- LaAg3H6C6N6O3 (P63/mcm, Z = 2, 213 K, diffraction): volume of the unit cell (measured) 740.5 Å³, or 14.81 Å³ per atom